Simulation summary

Calculations on RuSbS (P21/c) with HSE06 yield a theoretical energy band gap of 1.6 eV.
With HSE06, we obtain for tetragonal CaNO2Ta (I4/mcm) a theoretical energy band gap of 2.3 eV. In experiments on CaNO2Ta (alloy, Pnma), the band gap is 2.6 eV.